| Formula | Space group | System | Method | Remark | Result | experiment |
|---|---|---|---|---|---|---|
| Bi2IrBa | Cmcm, no. 63 | - | r2SCAN+rVV10 | - | average QTAIM charge of Ba 1.28 e; average QTAIM charge of Ir -1.05 e; average QTAIM charge of Bi -0.11 e | - |
| P-43m Cu3TaTe4(110) on F-43m AlSb(110) | - | - | r2SCAN+rVV10 | - | minimum atom–atom distance between film and substrate 2.53 angstrom | - |
| platinum disulfide | Fd-3m, no. 227 | temperature: 300 | DFT (r2SCAN) | - | largest principal value of the r2SCAN BTE lattice thermal conductivity tensor at 300 K 41.51 W/m-K; isotopically pure average lattice thermal conductivity at 300 K (r2SCAN, BTE) 42.33 W/m-K; four-phonon scattering fraction for heat-carrying modes at 300 K from the Boltzmann transport equation with r2SCAN 4.4 %; thermal-conductivity-weighted median phonon mean free path at 300 K from r2SCAN BTE calculations 357.6 nm; lattice thermal conductivity along the a axis at 300 K from the Boltzmann transport equation with r2SCAN 41.51 W/m-K; b-axis κ_l at T = 300 K obtained by solving the BTE with the r²SCAN functional 41.51 W/m-K | PtS2 (P-3m1): thermal conductivity 85.6 W/(m K) (film, 4 nm, in the basal plane, 295 K, optothermal Raman) |
| Pt3RhB | Immm, no. 71 | - | DFT (r2SCAN) | - | average QTAIM charge of Rh 0.08 e; average QTAIM charge of Pt -0.19 e; average QTAIM charge of B 0.50 e | - |
| orthorhombic Bi2MoO6(110)/cubic Ge(100) interface, lattice match 2 | - | - | r2SCAN+rVV10 with HSE06 band edges | - | VBM of Bi2MoO6 relative to Ge -2.93 eV; CBM of Bi2MoO6 relative to Ge -0.552 eV | - |
| CuRuMo2 | P4mm, no. 99 | - | DFT (r2SCAN) | - | basal-plane ρλ 9.855 10⁻¹⁶ Ω m²; ρ × λ parallel to the c axis 10.04 10⁻¹⁶ Ω m² | - |
| Nb4Sr5O15 | P-3m1, no. 164 | mobile holes (h⁺) | r2SCAN + SOC | - | peak thermoelectric power factor per relaxation time at 300 K 13 ×10¹⁰ W/(m K² s); peak thermoelectric power factor per relaxation time at 600 K 24 ×10¹⁰ W/(m K² s); peak thermoelectric power factor per relaxation time at 900 K 28 ×10¹⁰ W/(m K² s) | - |
| Sn2ICl3 | C2/m, no. 12 | - | r2SCAN+rVV10 | - | average QTAIM charge of Sn 1.24 e; average QTAIM charge of I -0.48 e; average QTAIM charge of Cl -0.67 e | - |
| cubic Nb3Pt(100)/hexagonal Nb2GaC(0001) interface | - | - | r2SCAN+rVV10 | - | work of separation 5.09 J m-2; minimum atom–atom distance between film and substrate 2.74 angstrom; Φ(Nb3Pt) − Φ(Nb2GaC) -0.36 eV | - |
| Na2Mn2S3 | C2/c | - | DFT (r2SCAN) | - | mean atomic volume 21 A^3/atom | - |
| chromium trioxide | Ama2, no. 40 | - | r2SCAN+rVV10 | - | hole eff. mass (c direction) 1.3 mₑ; b-axis hole mass m_h,b 2.6 mₑ | - |
| Sr6Te3SeS2 | C2/m, no. 12 | conduction electrons | r2SCAN + SOC | - | S (900 K, doping 1e+18 cm⁻³) -630 uV/K; S (900 K, doping 1e+19 cm⁻³) -432 uV/K; S (900 K, doping 1e+20 cm⁻³) -239 uV/K; S (900 K, doping 1e+21 cm⁻³) -80 uV/K | - |
| manganese(II) fluoride | P63mc, no. 186 | - | r2SCAN+U | - | calculated band gap 3.4 eV | MnF2 (rutile, P42/mnm): band gap 9.0 eV |
| CeNa2Br6 | P-31c, no. 163 | - | hybrid DFT (HSE06) | - | calculated band gap 2.7 eV | - |
| PbIn2S4 | Pnma | - | DFT (r2SCAN) | - | mean on-site interatomic force constant (IFC) for Pb 46 N/m; mean on-site interatomic force constant (IFC) for In 111 N/m; mean on-site interatomic force constant (IFC) for S 98 N/m | - |
| triclinic dicalcium phosphate | P1, no. 1 | - | DFT (r2SCAN) | - | highest polar LO phonon frequency 2930 cm-1 | - |
| CuZrGeAs | P4/nmm, no. 129 | - | DFT (r2SCAN) | - | ω_p,mid/ω_p,max (principal values) 1; total solar absorptance of a smooth, flat surface 47 %; visible light transmission (VLT) at 10 nm film thickness 22 %; −Re(ε)/Im(ε) at a wavelength of 633 nm 0.00; optical reflectance for 633 nm light 49 %; reflectance difference between polarizations at 633 nm 1 points | - |
| sodium hexafluoroarsenate (100) surface | Fm-3m, no. 225 | - | r2SCAN+rVV10 | - | surface electron affinity (semilocal DFT) 3.69 eV; surface ionisation potential from a semi-local functional 10.23 eV | - |
| Ni3Tm2B6 | Cmmm, no. 65 | - | DFT (r2SCAN) | - | unscreened intraband plasma energy 3.36 eV; unscreened plasma energy (minimum over polarisation directions) 2.77 eV; position of the lowest plasmon resonance 19.12 eV; −Re(ε)/Im(ε) at a wavelength of 633 nm 0.26; absorptance averaged over the solar spectrum in the opaque limit 43 %; visible light transmission (VLT) through a 10 nm film 28 % | - |
| Gd(NO3)(OH)2 | P21 | - | r2SCAN+rVV10 and HSE06 | - | frequency of the most intense IR-active phonon 1522 cm-1; intensity of the strongest IR band 1064 km/mol; total intensity of the IR-active modes 5113 km/mol; highest polar LO phonon frequency 3737 cm-1 | - |
| SnScAgS4 | Imma, no. 74 | - | HSE06 + SOC | - | thermoelectric power of the undoped crystal at 600 K with density-of-states scattering -758 uV/K; thermoelectric power of the undoped crystal at 900 K with density-of-states scattering -503 uV/K | - |
| CoAl2Cr3S8 | R3m | - | DFT (r2SCAN) | - | S 3p-band center vs. VBM (occupied states) -4.14 eV | - |
| PuTl2O2F4 | C2/m, no. 12 | - | DFT (r2SCAN) | - | spontaneous magnetization 0.15 T | - |
| ZnNa2O2 | P21/c, no. 14 | - | DFT (r2SCAN) | - | electron mass 22° off the ab-plane normal 0.32 mₑ; electron effective mass along the b axis 0.34 mₑ; effective electron mass at 13° to the [10−1] direction 0.35 mₑ | - |
| ZrSBr | Pmmn, no. 59 | - | r2SCAN+rVV10 | - | energy per unit area required to peel a layer from the bulk 17.3 meV/Å^2 | - |
| RhMn4Hf5 | P4/mmm, no. 123 | - | DFT (r2SCAN) | - | max. atomic-sphere spin moment m_s 3.01 μ_B | - |
| NaK3Rb2Br6 | C2/m, no. 12 | - | r2SCAN + SOC | - | spin splitting ΔE_VB 0.00 meV; linear-in-k valence-band spin-splitting parameter 0.00 eV Å; conduction-electron spin splitting 0.00 meV; spin-splitting coefficient α for conduction electrons 0.00 eV Å | - |
| InIrRuZr | F-43m, no. 216 | - | DFT (r2SCAN) | - | 4d-projected local density of states at the Fermi level per eV per zirconium atom 0.029; 4d-projected local density of states at the Fermi level per eV per ruthenium atom 0.14; 5d-projected local density of states at the Fermi level per eV per iridium atom 0.096; 5s-projected local density of states at the Fermi level per eV per indium atom 0.00; 5p-projected local density of states at the Fermi level per eV per indium atom 0.014 | - |
| IrCa5 | Pnma, no. 62 | - | DFT (r2SCAN) | - | Bader volume averaged over Ca sites 27.5 Å³; Bader volume averaged over Ir sites 66.6 Å³ | - |
| trinickel diarsenide | Pm, no. 6 | ISPIN = 1 | DFT (r2SCAN) | - | mean atomic volume 14 A^3/atom | - |
| V5FrTe8 | C2/m, no. 12 | - | r2SCAN+rVV10 | - | n(V 3d) per atom summed over filled states 3.8; barycentre of the filled part of the V 3d band referenced to the Fermi energy -1.66 eV; n(Te 5s) per atom summed over filled states 1.8; barycentre of the filled part of the Te 5s band referenced to the Fermi energy -11.28 eV; n(Te 5p) per atom summed over filled states 4.5; barycentre of the filled part of the Te 5p band referenced to the Fermi energy -2.89 eV | - |
| calcium metasilicate (02-21) surface | R-3, no. 148 | - | DFT (r2SCAN) | perhaps lowered by a distortion | E_surf 1.1 J m-2 | - |